CuNCO [P2$_{1}$/m], -1.5% biaxial strain in the (001) plane
functional: rev-vdW-DF2
remark: doubtful: it relaxed to a cell whose proportions differ from the given one's by over 8%
theoretical band gap: 2.7 eV

Bi$_{5}$S$_{8}$ [F$\bar{4}$3m]
functional: DFT-HSE06
theoretical band gap: 0.0 eV

ThNi2 [Cmmm], no spin
functional: DFT-r2SCAN
theoretical band gap: 0.0 eV

ScHI$_{2}$ [R3m], +3% shear strain between [1-100] and [0001]
functional: r²SCAN+D3(BJ)
theoretical band gap: 2.3 eV

ScPdCuSn [F$\bar{4}$3m]
functional: DFT-r2SCAN
theoretical band gap: 0.0 eV

ScMn4C3 [P4/mmm]
functional: DFT-r2SCAN
theoretical band gap: 0.0 eV

Bi$_{3}$InO$_{6}$ [R$\bar{3}$]
functional: GW (G₀W₀@r²SCAN)
theoretical band gap: 3.7 eV

aluminium, +1.12% shear strain between [001] and [110]
functional: HISS
theoretical band gap: 0.0 eV
experimental value: unstrained Al (Fm-3m): band gap = 0 eV (a metal, no gap)

La$_{7}$YO$_{12}$ [Pm], at 6 GPa
functional: DFT-HSE06
theoretical band gap: 3.6 eV

phenakite-type lithium orthomolybdate
functional: DFT-HSE06
theoretical band gap: 6.0 eV

Ca$_{3}$Rh$_{2}$Zn$_{4}$ [C2/m]
functional: DFT-r2SCAN
theoretical band gap: 0.0 eV

Mg2Si [Fm-3m], at 1.5 GPa
functional: HSE12s
theoretical band gap: 0.5 eV
experimental value: Mg2Si (Fm-3m) at ambient pressure: band gap = 0.71 eV (polycrystal)

InVO4 [Cmcm], on the r2SCAN structure
functional: PBEsol+DMFT at 600 K, paramagnetic
theoretical band gap: 3.9 eV

3R-tungsten(IV) selenide
functional: DFT-HSE06
theoretical band gap: 1.5 eV
experimental value: WSe2 (phase not stated): band gap = 1.2 eV (indirect, bulk, p-type)

AsAl3N3Sb [Cm], on the lattice of InAl3N3Sb
functional: DFT-HSE06
theoretical band gap: 0.0 eV

Ni$_{3}$Sb [Pm$\bar{3}$m]
functional: DFT (LDA)
theoretical band gap: 0.0 eV

Pd$_{3}$Te$_{2}$ [R32]
functional: DFT-r2SCAN
theoretical band gap: 0.0 eV

TlBi7O8Cl8 [P4mm]
functional: HSE06+D3
theoretical band gap: 2.8 eV

K$_{3}$CdF$_{6}$ [P2$_{1}$/c]
functional: DFT-HSE06
theoretical band gap: 0.6 eV

ordered Rb₀.₂₅Li₀.₇₅NO₃ [R32, no. 155]
functional: DFT-HSE06
theoretical band gap: 4.7 eV

PS [C2/m]
functional: HSE06+D3(BJ)
theoretical band gap: 1.4 eV

TaNbW$_{2}$Co$_{6}$Ni$_{6}$ [Imm2]
functional: DFT-r2SCAN
theoretical band gap: 0.0 eV

C15 CaRh$_{2}$
functional: DFT-HSE06
theoretical band gap: 0.0 eV
experimental value: band gap = 0 eV (a metal, no gap)

Rb$_{3}$Gd(PO$_{4}$)$_{2}$ [P$\bar{3}$m1]
functional: DFT-HSE06
theoretical band gap: 6.4 eV

red zinc diphosphide
functional: GW (G₀W₀@r²SCAN)
theoretical band gap: 2.3 eV
experimental value: band gap = 2.14 eV (300 K, indirect absorption edge)

Au$_{2}$CdSiSe$_{4}$ [Pmn2$_{1}$]
functional: M05
theoretical band gap: 2.7 eV

Sr$_{8}$Pd$_{23}$HfO$_{32}$ [I$\bar{4}$m2]
functional: DFT-r2SCAN
theoretical band gap: 0.0 eV

zinc-blende AlP [F-43m], on the r2SCAN structure
functional: an optimally tuned hybrid
theoretical band gap: 2.6 eV
experimental value: band gap = 2.43 eV (zincblende, 300 K, indirect)

GaAl$_{4}$PSb$_{4}$ [R3m]
functional: HSEsol
theoretical band gap: 0.8 eV

GePoS [P2$_{1}$/m]
functional: DFT-HSE06
theoretical band gap: 0.0 eV

Hf4TiS5Se5 [P3m1], +1% biaxial strain in the (0001) plane
functional: HSE06+D3(BJ)
theoretical band gap: 0.8 eV

calcium dioxide [Pa$\bar{3}$]
functional: DFT-HSE06
theoretical band gap: 5.7 eV